First-principles data

r2SCAN meta-GGA run on Mg3Pd2Zn2Ga4 in P-3m1 finished: absorptive part of the interband relative permittivity at 3 eV = 12, absorptive part of the interband relative permittivity at 5 eV = 4.2
OFR2 run on cristobalite-type AlPO4 in I-4 finished: energy difference ΔE with respect to the Cmcm phase = -15.30 meV/atom
r2SCAN+rVV10 run on Cs3NaBe2Cl8 in P-3m1 finished: EFG Vzz (Na) = -0.07 ×10²¹ V/m², electric field gradient asymmetry η at the sodium nucleus = 0.00, absolute value of the nuclear quadrupole coupling constant of sodium = 0.176 MHz, highest Na NQR frequency = 0.088 MHz, EFG Vzz (Be) = -0.23 ×10²¹ V/m², electric field gradient asymmetry η at the beryllium nucleus = 0.00
r2SCAN meta-GGA run on CeNiScSe3 in Cmcm finished: nearest-neighbour bond length d(Ni–Se) = 2.37 Å, nearest-neighbour bond length d(Sc–Se) = 2.68 Å, nearest-neighbour bond length d(Ce–Se) = 2.96 Å
HSE06 hybrid DFT run on Ba4Bi2O9 (10-2) surface in P-1, terminated by O over Ba2Bi4O8, from the bulk band edges finished: VBM depth below vacuum = 5.68 eV
r2SCAN meta-GGA run on Th3Ni3Sn4 in I-43d (remark: metallic, and in good metals electrons carry most of the heat) finished: bulk modulus divided by modulus of rigidity = 2.92, longitudinal elastic wave velocity (vl) = 3.85 km s⁻¹, vt = 1.87 km s⁻¹, average sound velocity = 2.10 km s⁻¹, Debye temperature (ΘD) = 221 K, κ_min = 0.53 W/(m K)
DFT (PBEsol) run on CaTaN2 in I4_1/amd finished: heat of formation = -1.21 eV per atom [experiment: CaTaN2 (R-3m): formation enthalpy -643.7 kJ/mol (powder, high-temperature oxide melt drop solution calorimetry)]
r2SCAN with HSE06 band edges run on A-type La2O3, Fe dopant on a La site (remark: further charges may be stable) finished: emission FWHM at 300 K for hole capture in charge state -1 = 0.71 eV
HSE06 hybrid DFT run on CaAg2F5 in Pbcn finished: calculated spin-resolved band gap (one channel) = 4.39 eV
r2SCAN+rVV10 run on C7H6Cl3NO in P2_12_12_1 finished: C 2p electron count per atom (filled states) = 2.7, occupied C 2p band center relative to the valence band maximum = -4.97 eV, H 1s electron count per atom (filled states) = 0.7, occupied H 1s band center relative to the valence band maximum = -5.44 eV, O 2p electron count per atom (filled states) = 4.6, occupied O 2p band center relative to the valence band maximum = -3.50 eV
r2SCAN with HSE06 band edges run on PbTi3O7 in P2_1/m, antisite Ti on the Pb sublattice (remark: further charges may be stable) finished: zero-phonon transition energy for hole capture by the q = +1 defect = 2.86 eV, relaxation energy E_rel (hole capture, initial charge +1) = 0.96 eV, ⟨ħω⟩ (h⁺ capture, initial q = +1) = 71 meV, lower bound on the HR factor for hole capture at charge +1 = 13.5, classical hole capture barrier from the configuration coordinate diagram (initial charge +1) = 0.94 eV, luminescence peak if a centre of charge +1 captures a hole radiatively = 1.90 eV
r2SCAN meta-GGA run on Tb6ThSe8 in Fm-3m finished: shear modulus = 40 GPa, Young's modulus (Y) = 103 GPa